Simulation summary

HSE06 predicts that wurtzite SiGe has an a of 3.910 angstrom, a lattice parameter c of 6.454 angstrom, a crystal density of 3.914 g/cc, an average nearest-neighbor distance of 2.399 angstrom, a distance from silicon to the closest atom in its first coordination shell of 2.399 angstrom and a d_max from Si to its first coordination shell of 2.416 angstrom. Experiment gives LaTiO3 (Pm-3m) a volume of 12.05 Å³/atom (diffraction). r2SCAN+U gives LaTiO3 (space group R-3c) a mean atomic volume of 13 Å³/atom. r2SCAN gives CoRh4Al5 (space group P4/mmm) a magnetic moment at the Co site of 0.73 μB. HSE06 gives Mg2SnSiN4 (space group I-42m) a calculated E_gap of 2.7 eV. r2SCAN gives Sc6SbO12 (space group R-3) a magnetization M of 0.1 μB/atom. CAM-B3LYP predicts that Sr6ZrO8 (space group Fm-3m) (+4.5% uniaxial strain along [111]) has a calculated E_gap of 8.1 eV. HSE06 + SOC gives chalcopyrite MgSnAs2 (space group I-42d) a ratio of a-axis electrical conductivity to relaxation time at 900 K without doping of 0.0017 ×10¹⁸ per Ω m s and an undoped conductivity σ along lattice vector c divided by scattering time τ at 900 K of 0.0018 ×10¹⁸ per Ω m s. r2SCAN with HSE06 band edges predicts that the point defect Fe_i in 4H-SiC has a zero-phonon energy for hole capture at a centre of charge 0 of 1.69 eV, an E_rel (h⁺ capture at q = 0) of 0.45 eV, an emission peak energy for radiative hole capture in charge state 0 of 1.24 eV and an emission linewidth at 300 K for hole capture by the 0 charge state of 0.46 eV.